Calculated properties

At the DFT (r2SCAN) level, Cd7S4Se3 [R3m] shows a mean atomic volume of 26.8 Å³ per atom.
According to DFT (r2SCAN), ZnIr2La3 [Pnma] has a Drude plasma energy ħΩ_p of 1.95 eV, an RMS Fermi velocity of 2.15 ×10⁵ m/s, a ρ·λ of 30.2 ×10⁻¹⁶ Ω m², a ħω_p,min of 1.86 eV, a ħω_p (max) of 2.03 eV and a resistivity × MFP along the best axis of 26.4 ×10⁻¹⁶ Ω m².
According to DFT (r2SCAN), Zr2Ru5AlB2 [P4/mbm] has a wavelength of the reflectance dip of 740 nm and a reflectance at the local minimum of the reflection spectrum of 44 %.
According to DFT (r2SCAN), Ge(SeO3)2 [P21/c] (at 300 K) has a cutoff frequency for 50% of the phonon heat transport in 100 nm grains of 73 1/cm and a cutoff frequency for 90% of the phonon heat transport in 100 nm grains of 184 1/cm.
In the lab, CaV2O6 (C2/m) shows a formation enthalpy of -2330 kJ/mol, or -2.683 eV/atom (298 K). At the BLYP level, CaV2O6 (calcium metavanadate) [C2/m] (remark: it relaxed far from the starting structure) shows an enthalpy of formation of -2.80 eV/atom.
Experiment gives Al3Ga2N5 (alloy, P63mc) a band gap of 5.0 eV (film, 10 K, band-edge photoluminescence peak). According to M06-SX, Al3Ga2N5 [Imm2] (under 20 GPa pressure) has a computed E_gap of 4.84 eV.
At the PBEsol+DMFT level, Sc2Rh2TeS [P-4m2] shows a largest persistent d-electron local moment in the paramagnet of 0.028 μ_B and a largest instantaneous d-shell magnetic moment of 1.116 μ_B.
At the MACE-MPA-0 (machine-learned potential) level, NaInGeO4 [I-4] shows an enthalpy of formation of -1.82 eV/atom.
At the DFT (PBEsol) level, Nb7Ta2 [C2/m] (-2% equibiaxial strain in (100)) (remark: without LO-TO splitting) shows a highest Γ-point phonon frequency of 208 1/cm.
At the r2SCAN with HSE06 band edges level, ScNiGa2 on F-terminated diamond(001) (remark: this method failed its lab check) shows a p-SBH of 4.61 eV.
According to r2SCAN+rVV10, AgMn2GeTe4 [I-42m] has a mean atomic volume of 31.2 Å³ per atom.
According to DFT (r2SCAN), InTaO4 (indium orthotantalate) [I4_1md] has an E_above_hull of 64 meV per atom, an E_coh per atom of 6.19 eV/atom, a crystallographic density Dx of 8.09 g/cm^3 and a DFT+SOC formation energy of -2.564 eV/atom.
At the DFT (r2SCAN) level, Al4AuSr [Cmcm] shows a mean atomic volume of 20.3 Å³ per atom.
According to r2SCAN+rVV10, Y2Se [P-3m1] has an average Bader volume of Y of 26.4 Å^3 and an average Bader volume of Se of 30.3 Å^3.
According to DFT (r2SCAN), RhZr4Ge [I422] has a reflectivity (450 nm) of 52 %, a reflectivity (550 nm) of 55 %, a reflectivity (633 nm) of 63 % and a reflectivity (650 nm) of 63 %.
At the HSE06+SOC level, electrons in Ta2O5 [C2/m] shows a max. power factor/τ (T = 300 K) of 9.6 ×10¹⁰ W/(m K² s), a max. power factor/τ (T = 600 K) of 32 ×10¹⁰ W/(m K² s) and a max. power factor/τ (T = 900 K) of 59 ×10¹⁰ W/(m K² s).
According to DFT (r2SCAN), Ca3Al2N4 [C2/c] (at 300 K) has a lattice thermal conductivity κL in the a direction of 5.5 W/m-K, a κL along b of 5.5 W/m-K and a κph ∥ c of 6.3 W/m-K.
According to hybrid DFT (HSE06), the P–vacancy complex (P_Se–V_W) in 2H-tungsten(IV) selenide [P6_3/mmc] (remark: P_Se–v_W(+1) can rearrange into a lower defect; P_Se–v_W(0) can rearrange into a lower defect; P_Se–v_W can rearrange into a lower defect) has a donor level (+1/0) above Ev of 0.02 eV and a donor level (+1/0) below Ec of 1.43 eV.
According to DFT (r2SCAN), AgBi2F8 [C2/m] has an average DOS within approximately ±0.4 eV of the Fermi level of 0.309 states/eV per atom, a Voigt–Reuss–Hill shear modulus of 28.28 GPa, a Young's modulus E in the Hill approximation of 74.13 GPa, a polycrystalline Poisson's ratio ν (Hill average) of 0.310, a vL (polycrystal) of 3.677 km/s and an isotropic aggregate VS of 1.928 km/s.
At the DFT (r2SCAN) level, Cd incorporated on the Al sublattice in Al2Zn3Ag2 [C2/m] (1 of 8 replaced) shows an a of 8.694 angstrom, a length of lattice vector b of 3.869 angstrom, a lattice parameter c of 6.600 angstrom, a ⟨d⟩ from the doped site to its 12 NNs of 2.893 angstrom and a ΔV/V (per-atom volumes) of 0.723 %.
According to r2SCAN+rVV10, Mg2Sr3As4 [C2/m] has an elastic constant C44 of 34.4 GPa, an elastic constant C55 of 32.2 GPa, an elastic constant C66 of 28.0 GPa, an elastic constant C15 of 1.7 GPa, an elastic constant C25 of -4.8 GPa and an elastic constant C35 of 9.2 GPa.
At the DFT (r2SCAN) level, Sn4AuPt2 [R-3m] (+3% equibiaxial strain in (0001)) shows a mean atomic volume of 23.0 Å³ per atom.
At the DFT (r2SCAN) level, SnCuBiS4 [Imma] shows an imaginary dielectric function ε2 (interband only) at 0.5 eV of 0.35, an imaginary dielectric function ε2 (interband only) at 0.75 eV of 3.7, an imaginary dielectric function ε2 (interband only) at 1 eV of 4.7, an imaginary dielectric function ε2 (interband only) at 1.25 eV of 6.3, an imaginary dielectric function ε2 (interband only) at 1.5 eV of 6.3 and an imaginary dielectric function ε2 (interband only) at 2 eV of 3.1.
According to DFT (r2SCAN), Ta8Mo [I4/mmm] has a computed band gap including spin-orbit coupling of 0.00 eV.